{"formula": "Sr2AsI", "sg": "R-3m", "xc": "DFT-PBEsol", "cell volume per atom [Å3/atom]": 34.6}
{"formula": "HfCuIr2Co2Al2", "sg": "P-4m2", "case": "+3% biaxial strain in the (001) plane", "xc": "DFT-PBEsol", "cell volume per atom [Å3/atom]": 13.6}
{"formula": "NaCl-type CoN", "xc": "DFT-r2SCAN", "cell volume per atom [Å3/atom]": 7.9}
{"formula": "CrNi₂S₄", "sg": "Imma, No. 74", "xc": "DFT-r2SCAN", "cell volume per atom [Å3/atom]": 15.9}
{"formula": "HfSi₂", "sg": "P6₄22, No. 181", "xc": "DFT-r2SCAN", "cell volume per atom [Å3/atom]": 16.0, "expt.": "HfSi2 (Cmcm): volume 16.23 Å³/atom (diffraction)"}
{"formula": "Ca₄Bi₀.₄₆₇P₁.₅₃₃O", "sg": "I4/mmm, No. 139", "case": "random solid solution", "xc": "r²SCAN+rVV10", "cell volume per atom [Å3/atom]": 22.5}
{"formula": "RuAgNa₂F₈", "sg": "Cmmm, No. 65", "xc": "DFT-r2SCAN", "cell volume per atom [Å3/atom]": 14.3}
{"formula": "Ni₄Zr₂HfGe₄", "sg": "Immm, No. 71", "xc": "r²SCAN+rVV10", "cell volume per atom [Å3/atom]": 14.8}